Calculated properties

Formula; Symmetry; System; observed; Functional; Remark; Result
Cs2MgC2O6; R-3m; -; -; PET-OMAD-S+D3(BJ) (machine-learned potential); "doubtful: it relaxed to a cell whose proportions differ from the given one's by over 8%; without LO-TO splitting"; maximum zone-center phonon frequency (no LO-TO splitting) 1408 cm-1
Fe₂VO₄ (iron vanadium oxide); C2/m, monoclinic; -; -; r2SCAN+U; -; "E_hull 7 meV atom⁻¹; ρ 5.00 g/cm³"
Pd₂Ni₂Ti₂HfAs₄; Pm, monoclinic; -; -; r²SCAN; -; "N_5d(E_F) of Hf in states/(eV·Hf atom) 0.20; N_3d(E_F) of Ti in states/(eV·Ti atom) 0.38; N_3d(E_F) of Ni in states/(eV·Ni atom) 0.16; N_4d(E_F) of Pd in states/(eV·Pd atom) 0.080; N_4s(E_F) of As in states/(eV·As atom) 0.004; N_4p(E_F) of As in states/(eV·As atom) 0.071"
zinc-blende BeSe; F-43m; -1.2% biaxial strain in the (111) plane; -; HSE06; -; average volume per atom 16.7 Å^3/atom
MgCaGe₂O₆; C2/c, monoclinic; -; -; r²SCAN; -; average volume per atom 11.9 Å^3/atom
Cs₃Cu₂I₅ (cesium copper iodide); Pnma, orthorhombic; -; volume = 42.61 Å³/atom (diffraction); r²SCAN; -; average volume per atom 43.6 Å^3/atom
intermetallic MnPd₅; P6̄2m, hexagonal; -; -; r²SCAN; -; ΔH_f -0.23 eV per atom
monoclinic Ni₃Sn₄(001) grown on cubic SiC₂N₄(100), lattice match 2; -; -; -; r2SCAN+rVV10; this method failed a lab check: work of separation; ideal work of separation (W_sep) 1.06 J/m^2